When L12 ScAl3 (Pm-3m) is calculated with DFT (PBE), the mean coefficient of linear thermal expansion at T = 300 K is 13.37 10⁻⁶/K, the Grüneisen constant γ at 300 K is 1.610, the constant-pressure heat capacity (Cp) at 300 K is 92.00 J/(mol K) and the entropy (298.15 K) is 96.44 J/(mol K). Experimentally, it has a linear thermal expansion coefficient of 16 10⁻⁶/K (polycrystal, 298 to 1173 K, push-rod dilatometry). When face-centered cubic Pb is calculated with PET-OMAD-S (machine-learned potential), the mean coefficient of linear thermal expansion at T = 300 K is 31.50 10⁻⁶/K, the Grüneisen constant γ at 300 K is 2.679, the constant-pressure heat capacity (Cp) at 300 K is 26.73 J/(mol K) and the entropy (298.15 K) is 64.95 J/(mol K). In experiments on it, the linear thermal expansion coefficient is 29 10⁻⁶/K (typical value), the Grüneisen parameter is 2.8, the heat capacity is 26.9 J/(mol K) (face-centered cubic) and the standard entropy is 15.51 cal/(mol K) (fcc, 298 K). When rocksalt PbSe (#225) is calculated with PET-OMAD-S (machine-learned potential), the mean coefficient of linear thermal expansion at T = 300 K is 22.06 10⁻⁶/K, the Grüneisen constant γ at 300 K is 2.199, the constant-pressure heat capacity (Cp) at 300 K is 51.36 J/(mol K) and the entropy (298.15 K) is 105.36 J/(mol K). As measured, PbSe (Fm-3m) has a linear thermal expansion coefficient of 19.4 10⁻⁶/K (cubic, 300 K), a Grüneisen parameter of 1.65 (NaCl type), a heat capacity of 50.2 J/(mol K) and a standard entropy of 102.5 J/(mol K) (clausthalite, 298.15 K). When CaS₂Sr (#123) is calculated with DFT (LDA), the mean coefficient of linear thermal expansion at T = 300 K is 12.85 10⁻⁶/K, the Grüneisen constant γ at 300 K is 1.481, the constant-pressure heat capacity (Cp) at 300 K is 94.72 J/(mol K) and the entropy (298.15 K) is 122.40 J/(mol K). We ran PET-OMAD-S (machine-learned potential) on rocksalt ClLi (P = 7.5 GPa) and found that its mean coefficient of linear thermal expansion at T = 300 K is 14.96 10⁻⁶/K, its Grüneisen constant γ at 300 K is 1.154, its constant-pressure heat capacity (Cp) at 300 K is 44.42 J/(mol K) and its entropy (298.15 K) is 47.88 J/(mol K). When ClLi (Fm-3m) at ambient pressure is measured, the Grüneisen parameter is 1.82 and the heat capacity is 48 J/(mol K) (298.15 K, evaluated compilation). When ClLi (cubic, Fm-3m) at ambient pressure is measured, the standard entropy is 59.3 J/(mol K) (298 K). When ClLi (rocksalt, Fm-3m) at ambient pressure is measured, the linear thermal expansion coefficient is 44 10⁻⁶/K (293 K). We ran DFT (PBEsol) on rock-salt TaC (Fm-3m) and found that its mean coefficient of linear thermal expansion at T = 300 K is 5.320 10⁻⁶/K, its Grüneisen constant γ at 300 K is 1.976, its constant-pressure heat capacity (Cp) at 300 K is 37.28 J/(mol K) and its entropy (298.15 K) is 41.46 J/(mol K). As measured, it has a linear thermal expansion coefficient of 6.3 10⁻⁶/K (fcc), a heat capacity of 36.4 J/(mol K) and a standard entropy of 10.1 cal/(mol K) (S(298.15 K) - S(0 K)). When Ru₄Sc₃Zr (#229) is calculated with PET-OMAD-S (machine-learned potential), the mean coefficient of linear thermal expansion at T = 300 K is 8.941 10⁻⁶/K, the Grüneisen constant γ at 300 K is 1.674, the constant-pressure heat capacity (Cp) at 300 K is 189.20 J/(mol K) and the entropy (298.15 K) is 246.16 J/(mol K). When AlB2P3 (Imm2) is calculated with PET-OMAD-S (machine-learned potential), the mean coefficient of linear thermal expansion at T = 300 K is 4.793 10⁻⁶/K, the Grüneisen constant γ at 300 K is 0.898, the constant-pressure heat capacity (Cp) at 300 K is 103.80 J/(mol K) and the entropy (298.15 K) is 84.18 J/(mol K). When HNa (#225) is calculated with PET-OMAD-S (machine-learned potential) (remark: doubtful), the mean coefficient of linear thermal expansion at T = 300 K is 46.40 10⁻⁶/K, the Grüneisen constant γ at 300 K is 1.465, the constant-pressure heat capacity (Cp) at 300 K is 36.72 J/(mol K) and the entropy (298.15 K) is 39.30 J/(mol K). In experiments on it, the linear thermal expansion coefficient is 64 10⁻⁶/K (300 to 673 K), the heat capacity is 36.4 J/(mol K) (298.15 K, evaluated compilation) and the standard entropy is 40.02 J/(mol K) (298 K). When rock-salt NaBr (Fm-3m) (at 4 GPa) is calculated with PET-OMAD-S (machine-learned potential), the mean coefficient of linear thermal expansion at T = 300 K is 22.99 10⁻⁶/K, the Grüneisen constant γ at 300 K is 1.519, the constant-pressure heat capacity (Cp) at 300 K is 49.32 J/(mol K) and the entropy (298.15 K) is 76.46 J/(mol K). In the lab, NaBr (Fm-3m) at ambient pressure shows a standard entropy of 86.8 J/(mol K) (298.15 K, evaluated compilation). In the lab, NaBr (NaCl structure, Fm-3m) at ambient pressure shows a Grüneisen parameter of 1.55 (high-temperature limit). In the lab, NaBr (cubic, Fm-3m) at ambient pressure shows a linear thermal expansion coefficient of 41.8 10⁻⁶/K (single crystal) and a heat capacity of 51.2 J/(mol K) (298 K). When AlB2-type B₂Mg (#191) is calculated with DFT (PBEsol), the mean coefficient of linear thermal expansion at T = 300 K is 8.208 10⁻⁶/K, the Grüneisen constant γ at 300 K is 1.272, the constant-pressure heat capacity (Cp) at 300 K is 49.35 J/(mol K) and the entropy (298.15 K) is 34.38 J/(mol K). Measurements on it find a linear thermal expansion coefficient of 8.1 10⁻⁶/K, a heat capacity of 11.43 cal/(mol K) (293 K) and a standard entropy of 8.6 cal/(mol K) (298 K). We ran DFT (PBEsol) on B1 AsSc and found that its mean coefficient of linear thermal expansion at T = 300 K is 10.67 10⁻⁶/K, its Grüneisen constant γ at 300 K is 1.531, its constant-pressure heat capacity (Cp) at 300 K is 47.26 J/(mol K) and its entropy (298.15 K) is 58.54 J/(mol K). We ran PET-OMAD-S (machine-learned potential) on antifluorite Li₂Se and found that its mean coefficient of linear thermal expansion at T = 300 K is 25.55 10⁻⁶/K, its Grüneisen constant γ at 300 K is 1.262, its constant-pressure heat capacity (Cp) at 300 K is 67.38 J/(mol K) and its entropy (298.15 K) is 76.86 J/(mol K). Measurements on it find a heat capacity of 71.47 J/(mol K) (298.15 K) and a standard entropy of 71.2 J/(mol K) (298 K). We ran DFT (PBE) on NaCl-type HLi (remark: doubtful) and found that its mean coefficient of linear thermal expansion at T = 300 K is 29.94 10⁻⁶/K, its Grüneisen constant γ at 300 K is 1.167, its constant-pressure heat capacity (Cp) at 300 K is 28.08 J/(mol K) and its entropy (298.15 K) is 18.898 J/(mol K). In experiments on it, the linear thermal expansion coefficient is 35.2 10⁻⁶/K (NaCl type, 293 K, true coefficient, dilatometry), the heat capacity is 27.87 J/(mol K) (298 K) and the standard entropy is 20 J/(mol K) (298.15 K, evaluated compilation). We ran DFT (PBEsol) on IrPt₃ (#221) and found that its mean coefficient of linear thermal expansion at T = 300 K is 7.659 10⁻⁶/K, its Grüneisen constant γ at 300 K is 2.556, its constant-pressure heat capacity (Cp) at 300 K is 102.24 J/(mol K) and its entropy (298.15 K) is 156.56 J/(mol K). We ran DFT (PBEsol) on NiOsAl2 (P4/mmm) and found that its mean coefficient of linear thermal expansion at T = 300 K is 8.373 10⁻⁶/K, its Grüneisen constant γ at 300 K is 1.838, its constant-pressure heat capacity (Cp) at 300 K is 90.20 J/(mol K) and its entropy (298.15 K) is 101.56 J/(mol K). We ran DFT (PBEsol) on rocksalt PbTe (#225) and found that its mean coefficient of linear thermal expansion at T = 300 K is 18.07 10⁻⁶/K, its Grüneisen constant γ at 300 K is 1.995, its constant-pressure heat capacity (Cp) at 300 K is 50.96 J/(mol K) and its entropy (298.15 K) is 108.48 J/(mol K). Measurements on it find a linear thermal expansion coefficient of 19.6 10⁻⁶/K (powder, 300 K, smoothed fit to measured a(T), Rietveld refinement), a Grüneisen parameter of 2.03 (rocksalt, temperature-independent value, diffraction), a heat capacity of 50.5 J/(mol K) (298 K) and a standard entropy of 110 J/(mol K) (298.15 K, evaluated compilation). When rock-salt ZrC (Fm-3m) is calculated with DFT (PBEsol), the mean coefficient of linear thermal expansion at T = 300 K is 5.473 10⁻⁶/K, the Grüneisen constant γ at 300 K is 1.587, the constant-pressure heat capacity (Cp) at 300 K is 37.88 J/(mol K) and the entropy (298.15 K) is 32.66 J/(mol K). Experimentally, it has a linear thermal expansion coefficient of 7 10⁻⁶/K (ceramic), a heat capacity of 37.899 J/(mol K) (single crystal, 298.15 K) and a standard entropy of 33.3 J/(mol K) (298 K). When rocksalt FNa (#225) is calculated with DFT (PBEsol), the mean coefficient of linear thermal expansion at T = 300 K is 32.21 10⁻⁶/K, the Grüneisen constant γ at 300 K is 1.573, the constant-pressure heat capacity (Cp) at 300 K is 47.32 J/(mol K) and the entropy (298.15 K) is 51.74 J/(mol K). When it is measured, the linear thermal expansion coefficient is 36 10⁻⁶/K (NaCl type), the Grüneisen parameter is 1.499 (rock salt, 295 K, from expansion, bulk modulus, heat capacity), the heat capacity is 47 J/(mol K) (298 K) and the standard entropy is 51.46 J/(mol K) (298.15 K). When rocksalt SeSn is calculated with PET-OMAD-S (machine-learned potential), the mean coefficient of linear thermal expansion at T = 300 K is 22.61 10⁻⁶/K, the Grüneisen constant γ at 300 K is 2.384, the constant-pressure heat capacity (Cp) at 300 K is 51.44 J/(mol K) and the entropy (298.15 K) is 96.68 J/(mol K). In the lab, SeSn (Pnma) shows a standard entropy of 88.7 J/(mol K) (298 K). In the lab, SeSn (orthorhombic, Pnma) shows a heat capacity of 12.7 cal/(mol K) (300 K). When B₈HfTa₃ (#191) is calculated with DFT (PBEsol), the mean coefficient of linear thermal expansion at T = 300 K is 5.915 10⁻⁶/K, the Grüneisen constant γ at 300 K is 1.823, the constant-pressure heat capacity (Cp) at 300 K is 199.1 J/(mol K) and the entropy (298.15 K) is 183.8 J/(mol K). When B1 SSr (P = 4 GPa) is calculated with DFT (PBE), the mean coefficient of linear thermal expansion at T = 300 K is 10.24 10⁻⁶/K, the Grüneisen constant γ at 300 K is 1.330, the constant-pressure heat capacity (Cp) at 300 K is 47.50 J/(mol K) and the entropy (298.15 K) is 65.22 J/(mol K). In experiments on SSr (Fm-3m) at ambient pressure, the heat capacity is 48.7 J/(mol K) (298 K). In experiments on SSr (cubic, Fm-3m) at ambient pressure, the standard entropy is 68.2 J/(mol K) (298 K). In experiments on SSr (rock salt, Fm-3m) at ambient pressure, the linear thermal expansion coefficient is 14 10⁻⁶/K (298 K). We ran DFT (PBEsol) on zincblende CSi (P = 4 GPa) and found that its mean coefficient of linear thermal expansion at T = 300 K is 2.064 10⁻⁶/K, its Grüneisen constant γ at 300 K is 0.674, its constant-pressure heat capacity (Cp) at 300 K is 26.74 J/(mol K) and its entropy (298.15 K) is 16.770 J/(mol K). In the lab, CSi (3C, F-43m) at ambient pressure shows a linear thermal expansion coefficient of 4.2 10⁻⁶/K and a heat capacity of 27 J/(mol K) (298 K). In the lab, CSi (phase not stated) at ambient pressure shows a Grüneisen parameter of 0.76 (300 K). In the lab, CSi (β, cubic, F-43m) at ambient pressure shows a standard entropy of 16.61 J/(mol K) (298 K). We ran DFT (PBEsol) on rock-salt TiC (Fm-3m) and found that its mean coefficient of linear thermal expansion at T = 300 K is 5.490 10⁻⁶/K, its Grüneisen constant γ at 300 K is 1.542, its constant-pressure heat capacity (Cp) at 300 K is 34.22 J/(mol K) and its entropy (298.15 K) is 24.18 J/(mol K). Measurements on it find a linear thermal expansion coefficient of 7.6 10⁻⁶/K (cubic), a heat capacity of 33.81 J/(mol K) (298 K) and a standard entropy of 5.79 cal/(mol K) (S(298.15 K) - S(0 K)). We ran PET-OMAD-S (machine-learned potential) on B2 GaRu (#221) and found that its mean coefficient of linear thermal expansion at T = 300 K is 10.53 10⁻⁶/K, its Grüneisen constant γ at 300 K is 2.227, its constant-pressure heat capacity (Cp) at 300 K is 48.04 J/(mol K) and its entropy (298.15 K) is 65.08 J/(mol K). We ran DFT (PBEsol) on Si4GeC3 (P-43m) and found that its mean coefficient of linear thermal expansion at T = 300 K is 3.095 10⁻⁶/K, its Grüneisen constant γ at 300 K is 0.666, its constant-pressure heat capacity (Cp) at 300 K is 136.96 J/(mol K) and its entropy (298.15 K) is 110.64 J/(mol K). When rocksalt IK is calculated with PET-OMAD-S (machine-learned potential), the mean coefficient of linear thermal expansion at T = 300 K is 39.11 10⁻⁶/K, the Grüneisen constant γ at 300 K is 1.458, the constant-pressure heat capacity (Cp) at 300 K is 51.88 J/(mol K) and the entropy (298.15 K) is 109.80 J/(mol K). Experiment gives it a linear thermal expansion coefficient of 41 10⁻⁶/K (273 K), a Grüneisen parameter of 1.49, a heat capacity of 52.93 J/(mol K) (298 K) and a standard entropy of 106.3 J/(mol K) (298.15 K, evaluated compilation). When Ba₄SSe₃ (#221) is calculated with PET-OMAD-S (machine-learned potential), the mean coefficient of linear thermal expansion at T = 300 K is 14.87 10⁻⁶/K, the Grüneisen constant γ at 300 K is 1.498, the constant-pressure heat capacity (Cp) at 300 K is 199.28 J/(mol K) and the entropy (298.15 K) is 361.92 J/(mol K). When AlB₂ (#191) is calculated with PET-OMAD-S (machine-learned potential), the mean coefficient of linear thermal expansion at T = 300 K is 11.82 10⁻⁶/K, the Grüneisen constant γ at 300 K is 2.032, the constant-pressure heat capacity (Cp) at 300 K is 48.90 J/(mol K) and the entropy (298.15 K) is 36.36 J/(mol K). Experiment gives AlB2 (P6/mmm) a heat capacity of 43.64 J/(mol K) (298.15 K) and a standard entropy of 34.73 J/(mol K) (298.15 K). We ran DFT (PBE) on W (Im-3m) and found that its mean coefficient of linear thermal expansion at T = 300 K is 4.614 10⁻⁶/K, its Grüneisen constant γ at 300 K is 1.721, its constant-pressure heat capacity (Cp) at 300 K is 24.25 J/(mol K) and its entropy (298.15 K) is 33.49 J/(mol K). As measured, it has a linear thermal expansion coefficient of 4.6 10⁻⁶/K (bcc, 300 K), a Grüneisen parameter of 1.62 (bcc), a heat capacity of 25.4 J/(mol K) (bcc, 273 to 373 K) and a standard entropy of 32.64 J/(mol K) (bcc, 298.15 K). We ran DFT (PBEsol) on Be₃HgTe₄ (#215) and found that its mean coefficient of linear thermal expansion at T = 300 K is 7.900 10⁻⁶/K, its Grüneisen constant γ at 300 K is 0.897, its constant-pressure heat capacity (Cp) at 300 K is 176.96 J/(mol K) and its entropy (298.15 K) is 264.08 J/(mol K). When Al₂IrRh (#123) is calculated with DFT (PBEsol), the mean coefficient of linear thermal expansion at T = 300 K is 8.192 10⁻⁶/K, the Grüneisen constant γ at 300 K is 2.007, the constant-pressure heat capacity (Cp) at 300 K is 91.00 J/(mol K) and the entropy (298.15 K) is 104.56 J/(mol K).